Comparing methods with experiment: formation energy

β-TiCu4
- calculated, GGA-PBEsol: -0.104 eV/atom
- calculated, r²SCAN+D3(BJ): -0.099 eV/atom
- calculated, PET-MAD-S 1.6 (machine-learned potential): -0.09 eV/atom
- calculated, r²SCAN: -0.091 eV/atom
- calculated, r²SCAN+rVV10: -0.096 eV/atom
- expt.: -27.65 kJ/mol, or -0.05731 eV/atom (formation enthalpy, calorimetry)

FeCl2 (R-3m)
- calculated, r²SCAN+rVV10: -1.148 eV/atom
- calculated, rev-vdW-DF2: -0.843 eV/atom
- expt.: -341.8 kJ/mol, or -1.181 eV/atom (formation enthalpy, lawrencite, 298 K)
- expt.: -342 kJ/mol, or -1.18 eV/atom (formation enthalpy, trigonal)
- expt.: -341.79 kJ/mol, or -1.1808 eV/atom (formation enthalpy, 298.15 K)
- expt.: -341 kJ/mol, or -1.178 eV/atom (formation enthalpy, hexagonal, 298 K)

TlCu2Se2 (I4/mmm)
- calculated, GGA-PBEsol: -0.239 eV/atom
- calculated, LDA: -0.218 eV/atom
- calculated, r²SCAN: -0.318 eV/atom
- calculated, GGA-PBE: -0.248 eV/atom
- calculated, r²SCAN+rVV10: -0.312 eV/atom
- expt.: -118.6 kJ/mol, or -0.2459 eV/atom (formation enthalpy, 298 K, EMF of cells with a Cu+ solid electrolyte)

Y5Ge3 (P63/mcm)
- calculated, GGA-PBE: -0.843 eV/atom
- calculated, r²SCAN: -0.927 eV/atom
- calculated, GGA-PBEsol: -0.887 eV/atom
- calculated, revTPSS: -0.948 eV/atom
- calculated, r²SCAN+rVV10: -0.948 eV/atom
- expt.: -719 kJ/mol, or -0.931 eV per atom (formation enthalpy, at 298 K)
- expt.: -718.4 kJ/mol, or -0.9307 eV/atom (formation enthalpy, 298.15 K)

SrCl2·H2O (Pnma)
- calculated, r²SCAN: -1.969 eV/atom
- expt.: -1136.8 kJ/mol for SrCl2(H2O)1, or -1.9637 eV/atom (formation enthalpy, 298 K)

Li3N (P6/mmm)
- calculated, GGA-PBEsol: -0.425 eV/atom
- calculated, LDA: -0.562 eV/atom
- calculated, HSE: -0.376 eV/atom
- calculated, r²SCAN: -0.446 eV/atom
- calculated, GGA-PBE: -0.378 eV/atom
- expt.: -164.6 kJ/mol, or -0.4265 eV/atom (formation enthalpy, 298 K)
- expt.: -164 kJ/mol, or -0.425 eV/atom (formation enthalpy)

barringerite (Fe2P)
- calculated, LDA: -0.538 eV/atom
- calculated, HSE: -0.262 eV/atom
- calculated, r²SCAN: -0.306 eV/atom
- calculated, PBE0: -0.266 eV/atom
- calculated, revPBE: -0.427 eV/atom
- expt.: -39 kcal/mol, or -0.564 eV/atom (formation enthalpy, 298 K)
- expt.: -161 kJ/mol, or -0.556 eV/atom (formation enthalpy, 298 K)
- expt.: -160.2 kJ/mol, or -0.5535 eV/atom (formation enthalpy, 298 K)

2H-MoS2 (P63/mmc)
- calculated, vdW-DF-cx: -0.975 eV/atom
- calculated, r²SCAN+D4: -0.997 eV/atom
- calculated, r²SCAN+rVV10: -0.991 eV/atom
- calculated, rev-vdW-DF2: -0.96 eV/atom
- expt.: -64.96 kcal/mol, or -0.939 eV/atom (formation enthalpy)
- expt.: -275.4 kJ/mol, or -0.9514 eV/atom (formation enthalpy, 298 K)
- expt.: -276.1 kJ/mol, or -0.9539 eV/atom (formation enthalpy, molybdenite, C7, 298.15 K)
- expt.: -65.8 kcal/mol, or -0.951 eV/atom (formation enthalpy, 298 K)

BI3 (P63/m)
- calculated, rev-vdW-DF2: -0.007 eV/atom
- calculated, r²SCAN+rVV10: -0.069 eV/atom
- calculated, HSE06+D3: -0.045 eV/atom
- calculated, r²SCAN+D4: -0.08 eV/atom
- calculated, r²SCAN: -0.106 eV/atom
- expt.: -37 kJ/mol, or -0.0959 eV/atom (formation enthalpy)
- expt.: -11.3 kcal/mol, or -0.123 eV/atom (formation enthalpy, hydrolysis solution calorimetry)

6H-CsCdCl3
- calculated, r²SCAN+rVV10: -1.864 eV/atom
- expt.: -873 kJ/mol, or -1.81 eV/atom (formation enthalpy, 6-layer polytype, powder, 298.1 K, solution calorimetry)

BaPb3 (R-3m)
- calculated, GGA-PBE: -0.39 eV/atom
- calculated, GGA-PBEsol: -0.429 eV/atom
- calculated, LDA: -0.461 eV/atom
- calculated, r²SCAN: -0.493 eV/atom
- calculated, r²SCAN+rVV10: -0.502 eV/atom
- expt.: -176 kJ/mol, or -0.456 eV/atom (formation enthalpy)
- expt.: -42 kcal/mol, or -0.455 eV/atom (formation enthalpy, 298 K)

UMoO6 (P21/c)
- calculated, r²SCAN+rVV10: -2.678 eV/atom
- calculated, r²SCAN: -2.682 eV/atom
- expt.: -1972 kJ/mol, or -2.555 eV per atom (formation enthalpy, at 298 K, by scanning calorimetry of its decomposition)